{"formula": "LaIrI", "sg": "P-3m1, #164", "xc": "r2SCAN+rVV10", "states at the Fermi level per eV per atom of its element (La 5d)": 0.12, "states at the Fermi level per eV per atom of its element (La 4f)": 0.025, "states at the Fermi level per eV per atom of its element (Ir 5d)": 0.45, "states at the Fermi level per eV per atom of its element (I 5p)": 0.041}
{"formula": "Li4HF3", "sg": "Pm-3m", "case": "+0.75% shear strain between [110] and [001]", "xc": "DFT-LDA", "energy relative to the unstrained cell [meV/atom]": 0.092, "shear stress [GPa]": 0.507}
{"formula": "SrCaMnS3", "sg": "Pnma, #62", "xc": "r2SCAN meta-GGA", "mean field temperature [K]": 288, "Curie Weiss temperature [K]": -340, "magnon bandwidth [meV]": 33}
{"formula": "TiBeGe", "sg": "P63/mmc, #194", "xc": "r2SCAN meta-GGA", "phonon-limited resistivity at 300 K along the best direction in r2SCAN [μΩ cm]": 16.44, "ratio of the highest to the lowest resistivity by direction in r2SCAN": 1.16, "phonon-limited resistivity at 77 K by Ziman's formula in r2SCAN [μΩ cm]": 1.68, "rise of the phonon-limited resistivity with temperature at 300 K [% per K]": 0.413, "Drude lifetime of the electrons at 300 K in r2SCAN [fs]": 33.8, "plasma energy in r2SCAN [eV]": 2.83}
{"formula": "BeTe", "sg": "F-43m, #216", "xc": "HSE06+D3", "net moment [μB/atom]": 0.00}
{"formula": "rutile GeO2", "sg": "P42/mnm, #136", "case": "complex of a Sb atom occupying a Ge lattice site and the Ge vacancy (Sb_Ge–V_Ge)", "xc": "HSE06 hybrid DFT", "remark": "v_Ge can rearrange into a lower defect", "binding energy (positive if they attract) (Sb_Ge(+1) + v_Ge(-3) → Sb_Ge–v_Ge(-2)) [eV]": 1.72}
{"formula": "Ra4ScWReO12", "sg": "R3m, #160", "xc": "r2SCAN shifted to the HSE06 gap", "refractive index at 589 nm (across c)": 2.30, "refractive index at 589 nm (along c)": 2.24}
{"formula": "Na3CuTa4O12", "sg": "P42/nmc", "case": "(100) surface", "xc": "r2SCAN meta-GGA", "surface ionization energy [eV]": 3.75}
{"formula": "gamma-P3N5", "xc": "r2SCAN meta-GGA", "elastic constant (C11) [GPa]": 882, "elastic constant (C12) [GPa]": 13.2, "elastic constant (C13) [GPa]": 27.8, "elastic constant (C22) [GPa]": 298, "elastic constant (C23) [GPa]": 39.2, "elastic constant (C33) [GPa]": 192}
{"formula": "ordered K0.5Na2.5P", "sg": "Immm, #71", "xc": "HSE06 hybrid DFT", "calculated least direct gap [eV]": 0.50, "calculated band gap with spin-orbit coupling [eV]": 0.50}
{"formula": "KNp2S4", "sg": "P2/m", "xc": "r2SCAN+rVV10", "states at the Fermi level per eV per atom of its element (Np 6d)": 0.057, "states at the Fermi level per eV per atom of its element (Np 5f)": 0.52, "states at the Fermi level per eV per atom of its element (S 3p)": 0.043}
{"formula": "AlNbO4", "sg": "C2/m, #12", "case": "holes in the valence band", "xc": "r2SCAN with spin–orbit coupling", "remark": "The holes are so heavy that they may hop rather than move in bands, which the calculation assumes", "Seebeck coefficient at 600 K (doping 1e+18 per cm³) [μV/K]": 769, "Seebeck coefficient at 600 K (doping 1e+19 per cm³) [μV/K]": 571, "Seebeck coefficient at 600 K (doping 1e+20 per cm³) [μV/K]": 372, "Seebeck coefficient at 600 K (doping 1e+21 per cm³) [μV/K]": 171}
{"formula": "Ba2PbOs3O12", "sg": "Cm, #8", "xc": "r2SCAN meta-GGA", "volume [Å³/atom]": 14.4}
{"formula": "ordered Mg0.5Zn0.5Se", "sg": "Pmc21, #26", "case": "(010)-oriented surface, outermost layer ZnSe, subsurface MgSe", "xc": "r2SCAN+rVV10", "calculated gap at face [eV]": 2.37}
{"formula": "Ca2SnO4", "sg": "Pbam, #55", "case": "12 GPa", "experiment": "Ca2SnO4 (Pbam) at ambient pressure: volume 13.02 Å³/atom (diffraction)", "xc": "vdW-DF3-opt1", "volume [Å³/atom]": 12.0}
{"formula": "Sc3GaO6", "sg": "R-3", "xc": "DD-RSH-CAM", "calculated band gap [eV]": 7.98}
{"formula": "beta-SnS", "sg": "Cmcm", "case": "F on S's site", "xc": "r2SCAN+rVV10 with HSE06 band edges", "remark": "By its imaginary polar vibration the perfect crystal would distort at 0 K, and these numbers are for the undistorted form", "transition level above valence band (+1/0) [eV]": 0.56, "transition level below conduction band (+1/0) [eV]": 0.00}
{"formula": "Zr3S2Se4", "sg": "P-3m1, #164", "xc": "rVV10", "volume [Å³/atom]": 25.0}
{"formula": "Ba3Lu2O7", "sg": "I4/mmm, #139", "xc": "r2SCAN meta-GGA", "bulk modulus [GPa]": 102}
{"formula": "Mg2NiO4", "sg": "Imma, #74", "case": "(110)-oriented surface, outermost layer half a layer of Mg, subsurface MgNiO4, from the bulk band edges", "xc": "r2SCAN+U", "surface ionization energy [eV]": 5.57}
{"formula": "quadruple perovskite TmCu3Fe4O12", "xc": "r2SCAN+U", "field gradient's asymmetry (Fe)": 0.00, "field gradient Vzz (O) [×10²¹ V/m²]": 8.27, "field gradient's asymmetry (O)": 0.93, "quadrupole coupling size (O) [MHz]": 5.12, "highest NQR line (O) [MHz]": 1.37}
{"formula": "ScFe4Si2", "sg": "Pnnm, #58", "case": "(010)-oriented surface, outermost layer half a layer of Sc, subsurface Fe", "xc": "r2SCAN meta-GGA", "tensile surface stress averaged over directions [N/m]": 0.4}
{"formula": "Ge3SSeTe4", "sg": "P3m1, #156", "xc": "LDA (VWN)", "density of states within about 0.2 eV of the Fermi level [states/eV per atom]": 0.666}
{"formula": "Y2CoIrGa", "sg": "Imm2", "xc": "r2SCAN with spin–orbit coupling", "spin magnetisation [T]": 0.12}